{"compound": "Y5Se4S", "space_group": "R-3m", "method": "PBEsol", "electron-phonon resistivity at 300 K [micro-ohm cm]": 35}
{"compound": "wurtzite InAs", "space_group": "P63mc", "system": "+0.8% uniaxial strain along [0001]", "method": "vdW-DF2", "remark": "without LO-TO splitting", "highest-frequency Γ mode without LO–TO splitting [1/cm]": 183, "observed": "InAs (P63mc): highest zone-centre phonon = 217.2 cm⁻¹ (nanostructure, 78 K, Raman scattering)"}
{"compound": "Nb4VB6", "space_group": "Cmmm", "method": "r2SCAN", "lightness (L*)": 77, "color coordinate a*": 1, "CIE 1976 b* coordinate": 3, "metric chroma C*_ab": 3}
{"compound": "Pd (111) deposited on Li3As (0001)", "method": "r²SCAN+rVV10", "remark": "this method failed a lab check: work of separation", "work per unit area to separate the interface into two free surfaces [J/m²]": 1.69}
{"compound": "NdNaSe2", "space_group": "No. 166", "method": "PBEsol", "net magnetic moment μ [μB/atom]": 0.8}
{"compound": "Ni2HfY", "space_group": "No. 38", "method": "r2SCAN", "density [g/cc]": 9.00, "E_hull (compound itself excluded from the hull) [meV atom⁻¹]": 68, "cohesive energy per atom [eV per atom]": 5.32, "density of states at the Fermi energy [per eV per atom]": 0.64}
{"compound": "CrRb2O3", "space_group": "No. 15", "method": "r²SCAN+U", "V_zz at the Rb nucleus [×10²¹ V/m²]": 6.27, "rubidium electric field gradient (EFG) asymmetry parameter": 0.45, "absolute value of eQV_zz/h at the rubidium nucleus [MHz]": 20.2, "highest nuclear quadrupole resonance frequency of rubidium [MHz]": 10.5, "V_zz at the Cr nucleus [×10²¹ V/m²]": -5.10, "chromium electric field gradient (EFG) asymmetry parameter": 0.40}
{"compound": "Ge3SiTe4", "space_group": "Pmn21", "method": "r²SCAN+rVV10", "E_form [eV per atom]": 0.0}